Calculated properties

When MgCd4Te5 [Imm2, #44] is calculated with DFT (r2SCAN), the calculated band gap is 1.48 eV.
When DyCr2Ge2 [I4/mmm, #139] is calculated with DFT (r2SCAN) (remark: 4f levels left out), the calculated band gap is 0.00 eV.
We ran AM05 on Mg2ZnO3 [Immm, #71] (+0.8% uniaxial strain parallel to [001]) and found that its calculated band gap is 2.90 eV.
We ran hybrid DFT (HSE06) on La2Se3 (lanthanum(III) selenide) [P21/m, #11] and found that its calculated band gap is 2.23 eV. In the lab, La2Se3 (I-43d) shows a band gap of 2.3 eV.
When Li2PaZrS4 [P2/m, #10] is calculated with hybrid DFT (HSE06), the calculated band gap is 0.00 eV.
When SrCaYRuO6 [P21, #4] is calculated with hybrid DFT (HSE06), the calculated band gap is 2.45 eV.
When Nb2Co2SiGe [P-4m2, #115] (+2.4% uniaxial strain parallel to [001]) is calculated with DFT (r2SCAN), the calculated band gap is 1.12 eV.
When a (0 1 0)-oriented surface of Li2ZrO3 (lithium zirconate) [Cmmm, #65] (film thickness 4.7 Å) is calculated with DFT (PBEsol), the calculated band gap is 3.56 eV. Experimentally, bulk Li2ZrO3 (C2/c) has a smallest direct gap of 5.5 eV (powder, UV-vis diffuse reflectance).